Simulation summary

Within PBE0, Y on La's site next to interstitial O in hexagonal La2O3 [P-3m1] is found to have a (2+/0) thermodynamic transition level above the valence band edge of 1.47 eV and a (0/2-) thermodynamic transition level above the valence band edge of 2.69 eV.
D019 Mn3Ga [P63/mmc] (double counting: fixed, kelvin: 600) was studied in r²SCAN+DMFT at 600 K with a fixed double counting, paramagnetic, where its E_g (DMFT, paramagnetic) equals 0.0 eV. Measurements on Mn3Ga (tetragonal DO22, I4/mmm) find a band gap of 0 eV (a metal, no gap).
Fm-3m Rh(100) grown on F-43m BN(110) was studied in r²SCAN+rVV10 (remark: this method failed a lab check: work of separation), where its interfacial work of separation equals 2.37 J/m².
amorphous Hf53Y47 oxynitride with 10% N was studied in r²SCAN+rVV10 (remark: a learned potential made the glass), where its mean Born effective charge (BEC) on hafnium atoms equals 4.78 e, its mean Born effective charge (BEC) on nitrogen atoms equals -3.07 e, its mean Born effective charge (BEC) on oxygen atoms equals -2.52 e and its mean Born effective charge (BEC) on yttrium atoms equals 3.83 e.
tetragonal AlZn4Cu3Ca2 [P-4m2, no. 115] was studied in r²SCAN, where its absorptive part of the interband relative permittivity at 3 eV equals 4.1 and its absorptive part of the interband relative permittivity at 5 eV equals 4.7.
Within r²SCAN+rVV10, Co(C2H8N2)(C2O4) [P-1] is found to have a phonon cut-off frequency ν_max of 3474 cm^-1, a highest longitudinal-optic mode frequency at the Brillouin zone centre of 3474 cm^-1, a mean phonon frequency of 1112 cm^-1, a Debye temperature from the mean phonon frequency of 2132 K, a largest gap in the phonon spectrum of 1338 cm^-1 and a vibrational zero-point energy of 206.7 meV/atom.
A Zr-site vacancy neighboring a Hf substitutional on Zr in monoclinic zirconia [P21/c, no. 14] was studied in HSE06 (remark: Hf_Zr–v_Zr can rearrange into a lower defect), where its metastable (2-/3-) thermodynamic transition level above the valence band edge equals 2.24 eV, its metastable (2-/3-) thermodynamic transition level below the conduction band edge equals 2.96 eV, its metastable (3-/4-) thermodynamic transition level above the valence band edge equals 1.66 eV and its metastable (3-/4-) thermodynamic transition level below the conduction band edge equals 3.55 eV.
rhombohedral PaAc3Rb3Se8 [R-3m, no. 166] was studied in r²SCAN+rVV10, where its ab-plane effective electron mass equals 4.9 m_e and its electron effective mass along c equals 22 m_e.
Within r²SCAN+U, trigonal NiNa2PoO6 [P-31c, no. 163] is found to have a distance to the convex hull of 23 meV/atom, a ρ_calc of 5.53 g/cc and an energy of formation including the spin-orbit interaction of -1.136 eV/atom.
a-Sc0.5Y0.5O1.09N0.27 in contact with GaN was studied in r²SCAN (remark: a learned potential made the glass), where its density of the dielectric equals 4.328 g/cc and its ε_inf (insulator) equals 4.485.
Within r²SCAN, tetragonal ZnRh4La2Si3 [P-4m2, no. 115] is found to have an incompressibility of 146 GPa.
trigonal Nb2MnSr3O9 [P-3m1, no. 164] was studied in r²SCAN+U, where its mean atomic volume equals 13.3 Å^3/atom.
Within r²SCAN+rVV10, monoclinic BiBaLiS3 [P21/m, no. 11] is found to have a distance to the convex hull of 25 meV/atom, a cohesive energy E_c of 4.01 eV/atom, a ρ_calc of 4.90 g/cc and an energy of formation including the spin-orbit interaction of -1.344 eV/atom.
monoclinic CoMgSi2O6 [C2/c, no. 15] was studied in r²SCAN+U, where its absolute value of the nuclear quadrupole coupling constant of cobalt equals 99.3 MHz, its highest Co NQR frequency equals 20.2 MHz, its Si-site V_zz equals -3.75 ×10²¹ V/m² and its η_Q(Si) equals 0.43.
Within r²SCAN, orthorhombic Pt4Ni3Fe4 [Immm, no. 71] is found to have a Ni spin moment magnitude (with SOC) of 0.79 Bohr magnetons, a Pt spin moment magnitude (with SOC) of 0.38 Bohr magnetons and a total spin moment (SOC included) of 16.07 μB per formula unit.
Within HSE06, an As substitutional on Si in C40 chromium disilicide is found to have a (+/0) thermodynamic transition level above the valence band edge of 0.91 eV and a (+/0) thermodynamic transition level below the conduction band edge of 0.47 eV.
Within r²SCAN, monoclinic U2FeS5 [C2/c, no. 15] is found to have an elastic tensor component C44 of 46.6 GPa, an elastic tensor component C55 of 53.8 GPa, an elastic tensor component C66 of 39.3 GPa, an elastic tensor component C15 of 2.6 GPa, an elastic tensor component C25 of -2.0 GPa and an elastic tensor component C35 of 3.0 GPa.
Within r²SCAN, orthorhombic Sn2Ag7Mg2Sb [Cmmm, no. 65] is found to have a CIE L* of 83, a redness (a*) of 1, a CIE 1976 b* coordinate of 2 and a C* of 2.
AgAsS [Pnma] was studied in r²SCAN, where its occupation n_4d per Ag atom equals 9.8, its occupied Ag 4d band centre relative to the VBM equals -4.19 eV, its occupation n_4s per As atom equals 1.7, its occupied As 4s band centre relative to the VBM equals -11.71 eV, its occupation n_4p per As atom equals 3.1 and its occupation n_3p per S atom equals 4.7.
tetragonal Au2AgCu2 [P4/mbm, no. 127] was studied in r²SCAN, where its nearest-neighbour spacing d(Cu–Cu) equals 2.52 angstrom, its first-neighbor distance r(Cu–Au) equals 2.57 angstrom and its nearest-neighbour spacing d(Ag–Ag) equals 2.86 angstrom.
Within MS2, euclase (BeAlSiO5H) is found to have a mean atomic volume of 8.7 Å^3/atom. In the lab, it shows a volume of 8.67 Å³/atom (diffraction).
Within r²SCAN with HSE06 band edges, a N substitutional on P in orthorhombic cadmium diphosphide (site 4a at 0.01 0.73 0.15, in the growth that favours it most) is found to have a ΔH_f (E_F = E_VBM + E_g/2) of 1.82 eV.
Within r²SCAN, hexagonal AlAg2Sc [P63/mmc, no. 194] is found to have an occupation n_3d per Sc atom of 1.8, a normalized first moment of the occupied Sc 3d projected density of states about E_F of -1.93 eV, an occupation n_4d per Ag atom of 9.7, a normalized first moment of the occupied Ag 4d projected density of states about E_F of -5.65 eV, an occupation n_3p per Al atom of 2.7 and a normalized first moment of the occupied Al 3p projected density of states about E_F of -2.77 eV.
Within r²SCAN, ZrAg3In [Cmcm] is found to have an absolute value of the nuclear quadrupole coupling constant of indium of 217 MHz and a highest In NQR frequency of 36.1 MHz.